Simulation summary

crystal; symmetry; case; method; remark; result; observed
TiN(001) with a Pd(001) overlayer; -; -; r2SCAN+rVV10; -; "work of separation 2.82 J/m²; work of adhesion (at most twice the metal's surface energy) 2.82 J/m²; contact angle 70 degrees; spacing 2.09 Å"; -
In₂ScB₂N₅; No. 160; -; DFT-HSE06; -; theoretical band gap 1.93 eV; -
Ni2InSnO6; R3; -; r2SCAN+U; -; "plasma frequency 1.79 eV; rms Fermi velocity 2.63 ×10⁵ m/s; resistivity times mean free path 42.7 ×10⁻¹⁶ Ω m²; lowest plasma frequency 1.68 eV; highest plasma frequency 2.01 eV; resistivity times mean free path along best axis 36.2 ×10⁻¹⁶ Ω m²"; -
tetragonal WO₃(001) covered by C49 HfGe₂(010); -; -; r2SCAN+rVV10 with HSE06 band edges; this method failed a lab check: a barrier's change between two metals on one substrate; "electron barrier -0.920 eV; hole barrier 2.58 eV"; -
Cu₃Ag₂Al₈; No. 65; -; DFT-r2SCAN; -; "permittivity at 633 nm (ε1) 13; permittivity at 633 nm (ε2) 23"; -
InGaAl2Sb3As; Cm; -; PET-OMat-S (machine-learned potential); -; "longitudinal speed of sound in a polycrystal 4.223 km/s; transverse speed of sound in a polycrystal 2.391 km/s; elastic Debye temperature 255.1 K"; -
CaMg₂N₂; No. 164; temperature: 300, mass of: Ca, mass: 24.3; Boltzmann equation in r2SCAN, with Ca's mass set to 24.3; -; "share of the lattice thermal conductivity that is tunnelling between modes at 300 K by the Boltzmann equation in r2SCAN, with one element's mass changed 2.42 %; share of the heat-carrying phonons' scattering that is by four-phonon collisions at 300 K by the Boltzmann equation in r2SCAN, with one element's mass changed 6.9 %; free path beyond which half of the heat is carried at 300 K by the Boltzmann equation in r2SCAN, with one element's mass changed 17.1 nm; lattice thermal conductivity along a at 300 K by the Boltzmann equation in r2SCAN, with one element's mass changed 18.13 W/(m K); lattice thermal conductivity along b at 300 K by the Boltzmann equation in r2SCAN, with one element's mass changed 18.13 W/(m K); lattice thermal conductivity along c at 300 K by the Boltzmann equation in r2SCAN, with one element's mass changed 16.50 W/(m K)"; -
Zr₆MoAg; No. 139; -; DFT-r2SCAN; -; "electrons per atom (filled shells, Zr 4d) 3.1; band centre from the Fermi level (filled shells, Zr 4d) -1.34 eV; electrons per atom (filled shells, Mo 4d) 5.5; band centre from the Fermi level (filled shells, Mo 4d) -1.34 eV; electrons per atom (filled shells, Ag 4d) 9.7; band centre from the Fermi level (filled shells, Ag 4d) -5.52 eV"; -
La3Rh4Bi2Sb2; P-3m1; 121Sb Mössbauer spectrum; DFT-r2SCAN; -; "isomer shift against InSb (Sb) 1.52 mm/s; quadrupole coupling (Sb) -3.36 mm/s; field gradient Vzz (Sb) 7.65 ×10²¹ V/m²; field gradient's asymmetry (Sb) 0.00"; -
BiTeI; No. 11; -; r2SCAN+rVV10; -; "energy above hull 10 meV/atom; cohesive energy 2.57 eV/atom; density 6.60 g/cm³; formation energy with spin-orbit coupling -0.320 eV/atom"; BiTeI (P3m1): density = 6.91 g/cm³ (experimental density), formation enthalpy = -82.58 kJ/mol (298 K, EMF data of Aliev and Babanly 2008)
ordered AgAlSe₁.₅S₀.₅; No. 5; fluorine replacing selenium (FSe), 2a position (0, 0.71, 0), optimal growth conditions for forming this defect; r2SCAN with HSE06 band edges; -; "formation energy with Fermi level at valence band top (charge +1) 0.40 eV; formation energy with Fermi level at valence band top (charge 0) 2.70 eV; formation energy with Fermi level at valence band top (charge -1) 4.07 eV"; -
CsBr₂Cl₆; No. 15; -; r2SCAN+rVV10; -; "field gradient Vzz (Cs) 2.02 ×10²¹ V/m²; field gradient's asymmetry (Cs) 0.97; quadrupole coupling size (Cs) 0.168 MHz; highest NQR line (Cs) 0.032 MHz; field gradient Vzz (Br) 115 ×10²¹ V/m²; field gradient's asymmetry (Br) 0.09"; -
Rb₃Ac₃NpSe₈; No. 166; -; DFT-HSE06; -; theoretical band gap 2.53 eV; -
Ti3NiAl2O; Fd-3m; neutral O vacancy, O-rich; DFT-r2SCAN; -; formation energy 5.95 eV; -
cubic HfV₂O₇; No. 205; aluminum replacing hafnium (Al(Hf)); r2SCAN with HSE06 band edges; further charges may be stable; "zero phonon line (electron capture at charge 0) 3.03 eV; relaxation energy (electron capture at charge 0) 0.81 eV; mean phonon energy (electron capture at charge 0) 85 meV; lower bound on the Huang Rhys factor (electron capture at charge 0) 9.5; classical barrier to nonradiative capture (electron capture at charge 0) 1.53 eV; emission peak if radiative (electron capture at charge 0) 2.22 eV"; -
CaRh₂In₅; No. 71; -; DFT-r2SCAN; -; "nearest neighbours (Rh–In) 2.61 Å; nearest neighbours (Ca–In) 3.52 Å"; -